We ran PBE+D3(BJ) on BGaP<sub>2</sub> [P-4m2] and found that its directional harmonic mean hole mass ⟨1/m<sub>h</sub>*⟩⁻¹ is 0.248 mₑ.

We ran DFT (r2SCAN) on YbCuBi [P6<sub>3</sub>mc] and found that its r2SCAN electron-phonon resistivity at 300 K in the lowest-resistivity direction is 26.21 micro-ohm cm.

We ran DFT (r2SCAN) on beta-Si<sub>3</sub>N<sub>4</sub>(0001) (5.8 Å thick) and found that its E<sub>vac</sub> − E<sub>VBM</sub> is 6.4 eV.

We ran DFT (r2SCAN) on LaMnAsO<sub>6</sub> [P312] and found that its largest atomic magnetic moment is 2.48 μ_B, its magnetic polarization J is 0.00 T and its min(E<sub>non</sub>-FM) − E<sub>FM</sub> is -3 meV per magnetic atom.

When SiO<sub>2</sub> [Ima2] is calculated with DFT (r2SCAN), the D<sub>calc</sub> is 1.86 g/cm3 and the cohesive energy (E<sub>coh</sub>) is 6.45 eV per atom. In the lab, SiO2 (phase not stated) shows a density of 2.66 g/cm³ (specific gravity) and a cohesive energy of 445.8 kcal/mol.

We ran the RPA on the volume (on PBEsol's orbitals) on brizziite (NaSbO<sub>3</sub>) and found that its equilibrium volume V<sub>0</sub> within the random phase approximation (RPA) is 12.98 A^3/atom. Experiment gives it a volume of 12.92 Å³/atom (diffraction).

When LiPN<sub>2</sub> [I-42d] is calculated with HSEsol, the net spin moment is 0.0 μ_B/atom.

When BaBiO<sub>2</sub>Cl [Cmcm] is calculated with PET-OMAD, quasi-harmonic to first order (on a structure that the potential relaxed and DFT didn't), the direction-averaged linear CTE at 300 K (MLIP) is 31.0 ppm/K, the MLIP-predicted coefficient of thermal expansion α<sub>a</sub> at 300 K is 19.0 ppm/K, the MLIP-predicted axial thermal expansion coefficient α<sub>b</sub> at 300 K is 65.3 ppm/K and the linear thermal expansion coefficient α<sub>c</sub> at 300 K calculated with a machine learning interatomic potential is 8.7 ppm/K.

We ran an optimally tuned hybrid with spin-orbit coupling on KAgF<sub>2</sub> [I4<sub>1</sub>/amd] and found that its computed E<sub>gap</sub> is 6.2 eV.

We ran DFT (PBEsol) on Al<sub>3</sub>Pt [Pm-3n] and found that its K<sub>0</sub> is 137 GPa.

When RbBr<sub>3</sub> [Pnma] is calculated with r2SCAN+rVV10, the D<sub>calc</sub> is 3.97 g/cm3, the energy relative to competing phases is -47 meV/atom and the cohesive energy (E<sub>coh</sub>) is 2.38 eV per atom.

When Tl3BS3 [C2/c] is calculated with DFT (r2SCAN), the net spin moment is 0.0 μ_B/atom.